First-principles data

- ordered Mg0.5Hg0.5Te (space group P-4m2, no. 115), -0.5% biaxial strain parallel to (001): HSE06 hybrid DFT a 4.601 angstrom, lattice parameter c 6.503 angstrom, theoretical density 5.792 g/cm^3, average nearest-neighbour interatomic distance 2.806 angstrom, min. Te–1NN distance 2.795 angstrom, longest Te bond length in the first coordination shell 2.839 angstrom
- ordered In0.5Al0.5P (space group P3m1, no. 156), 1 GPa: r2SCAN meta-GGA a 3.990 angstrom, lattice parameter c 6.585 angstrom, theoretical density 3.726 g/cm^3, average nearest-neighbour interatomic distance 2.405 angstrom, min. P–1NN distance 2.355 angstrom, longest P bond length in the first coordination shell 2.548 angstrom
- ordered In0.4Al0.6N (space group C2/m, no. 12), +2% biaxial strain parallel to (001): r2SCAN meta-GGA a 10.27 angstrom, length of lattice vector b 3.103 angstrom, lattice parameter c 7.561 angstrom, theoretical density 6.101 g/cm^3, average nearest-neighbour interatomic distance 2.052 angstrom, min. Al–1NN distance 1.961 angstrom
- LuYTl6 (space group P4/mmm, no. 123): r2SCAN meta-GGA a 4.715 angstrom, lattice parameter c 9.420 angstrom, theoretical density 11.82 g/cm^3, average nearest-neighbour interatomic distance 3.318 angstrom, min. Lu–1NN distance 3.313 angstrom, longest Lu bond length in the first coordination shell 3.334 angstrom
- Cu4ZnAl3 (space group Pmma), In substituting for Al (site 1 of 3), 1 in 12: r2SCAN meta-GGA a 8.474 angstrom, length of lattice vector b 5.538 angstrom, lattice parameter c 4.454 angstrom, average bond length at the dopant site (12 nearest neighbors) 2.722 angstrom, relative variation of the volume per atom 2.010 %
- Ag3PO4 (space group P-43n): r2SCAN+D4 a 5.991 angstrom [experiment: a = 6.004 Å (cubic, X-ray diffraction)]
- Ga4NP2Sb (space group P3m1, no. 156): r2SCAN meta-GGA a 3.805 angstrom, lattice parameter c 12.67 angstrom, theoretical density 4.982 g/cm^3, average nearest-neighbour interatomic distance 2.246 angstrom, min. N–1NN distance 1.948 angstrom, longest N bond length in the first coordination shell 1.948 angstrom
- Ag2B2TeS2Se (space group C2): r2SCAN meta-GGA a 10.30 angstrom, length of lattice vector b 5.469 angstrom, lattice parameter c 6.141 angstrom, theoretical density 5.692 g/cm^3, average nearest-neighbour interatomic distance 2.151 angstrom, conventional unit cell angle β 121.0 deg
- Mg2CdZn2Te5 (space group I-4m2): r2SCAN meta-GGA a 4.474 angstrom, lattice parameter c 31.91 angstrom, theoretical density 4.836 g/cm^3, average nearest-neighbour interatomic distance 2.722 angstrom
- MoP2 (molybdenum diphosphide) (space group Cmc21, no. 36), Mo-site As, As doping level: 25%: r2SCAN meta-GGA a 3.296 angstrom, length of lattice vector b 11.46 angstrom, lattice parameter c 5.054 angstrom, average bond length at the dopant site (7 nearest neighbors) 2.721 angstrom, relative variation of the volume per atom 7.804 %
- MgZr2N (space group R3m, no. 160): r2SCAN meta-GGA a 3.294 angstrom, lattice parameter c 23.20 angstrom, theoretical density 5.045 g/cm^3, average nearest-neighbour interatomic distance 2.505 angstrom
- Ag12In3Sn (space group P4/mmm, no. 123): r2SCAN meta-GGA a 4.185 angstrom, lattice parameter c 16.89 angstrom, theoretical density 9.870 g/cm^3, average nearest-neighbour interatomic distance 2.959 angstrom
- 1T-tantalum disulfide (space group P-3m1, no. 164), Ta-site Pb, Pb doping level: 11.1%: r2SCAN+D3(BJ) a 3.464 angstrom, lattice parameter c 5.827 angstrom, average bond length at the dopant site (6 nearest neighbors) 2.685 angstrom, relative variation of the volume per atom 4.329 %
- Nb3Sb2 (space group R-3m, no. 166), 2 GPa: r2SCAN meta-GGA a 5.824 angstrom, lattice parameter c 21.53 angstrom, theoretical density 8.227 g/cm^3, average nearest-neighbour interatomic distance 2.865 angstrom, min. Sb–1NN distance 2.864 angstrom, longest Sb bond length in the first coordination shell 2.997 angstrom
- Hf3TaMn4 (space group P4/mmm): DFT (PBEsol) a 3.092 angstrom, lattice parameter c 12.41 angstrom, theoretical density 13.11 g/cm^3, average nearest-neighbour interatomic distance 2.665 angstrom, shortest nearest-neighbor distance 2.627 angstrom
- RhNi (space group I41/amd, no. 141): r2SCAN meta-GGA a 3.613 angstrom, lattice parameter c 7.443 angstrom
- Zn3Al2S5Se (space group R3, no. 146): HSE06 hybrid DFT a 6.675 angstrom, lattice parameter c 18.40 angstrom, theoretical density 3.433 g/cm^3, average nearest-neighbour interatomic distance 2.302 angstrom, min. Se–1NN distance 2.378 angstrom, longest Se bond length in the first coordination shell 2.378 angstrom
- half-Heusler lithium zinc nitride: r2SCAN meta-GGA a 4.870 angstrom [experiment: a = 4.877 Å (C1_b, ordered)]
- NbMoS3Se (space group P1), Sb substituting for Se, 1 in 6: r2SCAN+D3(BJ) a 3.251 angstrom, length of lattice vector b 5.695 angstrom, lattice parameter c 6.475 angstrom, average bond length at the dopant site (3 nearest neighbors) 2.932 angstrom, relative variation of the volume per atom 0.142 %
- AlH3 (space group R-3c), at 10 GPa: DFT (PBEsol) a 4.047 angstrom, lattice parameter c 11.34 angstrom, theoretical density 1.858 g/cm^3, average nearest-neighbour interatomic distance 1.689 angstrom, min. H–1NN distance 1.689 angstrom, longest H bond length in the first coordination shell 1.689 angstrom [experiment: AlH3 (R-3c) at ambient pressure: a = 4.449, c = 11.804 Å (powder), density 1.48 g/cm³]
- Zr2TiNi9 (space group P4/mmm, no. 123): r2SCAN meta-GGA a 3.676 angstrom, lattice parameter c 10.97 angstrom
- Ba2TiSnS6 (space group P4mm), -1.6% biaxial strain in the (001) plane: r2SCAN meta-GGA a 6.606 angstrom, lattice parameter c 5.906 angstrom, theoretical density 4.082 g/cm^3, average nearest-neighbour interatomic distance 2.513 angstrom, min. Ti–1NN distance 2.206 angstrom, longest Ti bond length in the first coordination shell 2.407 angstrom
- HfTi3Si2C6 (space group P3m1, no. 156), under uniaxial strain of +1.6% in the [11-20] direction: DFT (PBEsol) a 3.276 angstrom, lattice parameter c 16.05 angstrom, theoretical density 4.960 g/cm^3, average nearest-neighbour interatomic distance 1.968 angstrom, min. Si–1NN distance 1.858 angstrom, longest Si bond length in the first coordination shell 1.983 angstrom
- Cu2Sb (dicopper antimonide) (space group P4/nmm, no. 129): r2SCAN0 a 3.985 angstrom, lattice parameter c 6.119 angstrom [experiment: a = 4.001, c = 6.104 Å (C38 (Cu2Sb type))]